Experimental results

BTe3O3F15 (P63/m, 44 atoms per cell, diffraction) by measurement -> volume of the unit cell 677.5 Å³, or 15.40 Å³ per atom
Cs2AgAlF6 (12L elpasolite, Cs2NaCrF6 type, R-3m, hexagonal axes, Z = 6) by measurement -> volume of the unit cell 1046 Å³, or 17.43 Å³ per atom
Sr2FeMoO6 (tetragonal double perovskite, I4/m, Z = 2, polycrystal, XRD Rietveld refinement) by measurement -> volume of the unit cell 245.1 Å³, or 12.25 Å³ per atom
As3Pb2ClO6 (Pnma, Z = 4, diffraction) by measurement -> volume of the unit cell 857.6 Å³, or 17.87 Å³ per atom
K2PdBr4 (P4/mmm, Z = 1) by measurement -> volume of the unit cell 235.3 Å³, or 33.61 Å³ per atom
LiNbGeO5 (Pnma, 32 atoms per cell, diffraction) by measurement -> volume of the unit cell 389.8 Å³, or 12.18 Å³ per atom
V3Rh (cubic, Pm-3n, 8 atoms per cell) by measurement -> volume of the unit cell 108.3 Å³, or 13.54 Å³ per atom
NaTaO3 (cubic perovskite, Pm-3m, 5 atoms per cell) by measurement -> volume of the unit cell 60.65 Å³, or 12.13 Å³ per atom
Sm2Ti2O7 (Fd-3m, 88 atoms per cell, X-ray diffraction) by measurement -> volume of the unit cell 1071 Å³, or 12.17 Å³ per atom
VC (NaCl type, Fm-3m, Z = 4, stoichiometric composition) by measurement -> volume of the unit cell 72.46 Å³, or 9.06 Å³ per atom
Os2B3 (P63/mmc, 10 atoms per cell, neutron powder diffraction) by measurement -> volume of the unit cell 95.05 Å³, or 9.51 Å³ per atom
KAuCl4 (P21/c, 24 atoms per cell, diffraction) by measurement -> volume of the unit cell 662.7 Å³, or 27.61 Å³ per atom
MgHg2 (I4/mmm, Z = 2, diffraction) by measurement -> volume of the unit cell 129.6 Å³, or 21.60 Å³ per atom
C11H16S2 (P-1, 58 atoms per cell, 293 K, diffraction) by measurement -> volume of the unit cell 544.5 Å³, or 9.39 Å³ per atom
W (Im-3m, 2 atoms per cell, diffraction) by measurement -> volume of the unit cell 31.7 Å³, or 15.85 Å³ per atom
Rh2O3 (corundum type, R-3c, hexagonal axes, 30 atoms per cell) by measurement -> volume of the unit cell 312.5 Å³, or 10.42 Å³ per atom
Fe3Sn (P63/mmc, 8 atoms per cell, diffraction) by measurement -> volume of the unit cell 111.8 Å³, or 13.98 Å³ per atom
ScMn6Ge6 (P6/mmm, 13 atoms per cell, 300 K, neutron powder diffraction) by measurement -> volume of the unit cell 186.3 Å³, or 14.33 Å³ per atom
K2ZnBr4 (P21, Z = 2, 144 K, diffraction) by measurement -> volume of the unit cell 456.8 Å³, or 32.63 Å³ per atom
Ba4LiNb3O12 (P63mc, 40 atoms per cell, diffraction) by measurement -> volume of the unit cell 556.3 Å³, or 13.91 Å³ per atom
TbAl2Pd5 (I4/mmm, 16 atoms per cell, polycrystal, Guinier powder X-ray diffraction) by measurement -> volume of the unit cell 248.5 Å³, or 15.53 Å³ per atom
Cu3SbS4 (I-42m, Z = 2, diffraction) by measurement -> volume of the unit cell 312.8 Å³, or 19.55 Å³ per atom
Ba5B4O10F2 (C2/c, Z = 4, diffraction) by measurement -> volume of the unit cell 1262 Å³, or 15.02 Å³ per atom
Eu3In15Co2 (P4/mbm, Z = 2, 293 K, diffraction) by measurement -> volume of the unit cell 961.1 Å³, or 24.03 Å³ per atom
UPS (ZrSiS type, P4/nmm, Z = 2) by measurement -> volume of the unit cell 116 Å³, or 19.34 Å³ per atom
KCrS2 (CsCl2I type, R-3m, hexagonal axes, Z = 3) by measurement -> volume of the unit cell 239.9 Å³, or 19.99 Å³ per atom
H18PtC6N2Cl4 (P21/c, 62 atoms per cell, 293 K, diffraction) by measurement -> volume of the unit cell 660.5 Å³, or 10.65 Å³ per atom
Be3Al2Si6O18 (beryl, P6/mcc, 58 atoms per cell, single crystal, anhydrous, synthetic, X-ray diffraction) by measurement -> volume of the unit cell 675.2 Å³, or 11.64 Å³ per atom
SmIr2Si2 (low-temperature phase, ThCr2Si2 type, I4/mmm, Z = 2, 300 K, powder XRD) by measurement -> volume of the unit cell 165.7 Å³, or 16.57 Å³ per atom
CsFeF4 (β, tetragonal, P4/nmm, Z = 4, 298 K, X-ray diffraction) by measurement -> volume of the unit cell 398.1 Å³, or 16.59 Å³ per atom
Ni3Nb (γ'' (body-centred tetragonal), I4/mmm, Z = 2) by measurement -> volume of the unit cell 97.27 Å³, or 12.16 Å³ per atom
Ca3N2 (cI80, Ia-3, Z = 16) by measurement -> volume of the unit cell 1482 Å³, or 18.52 Å³ per atom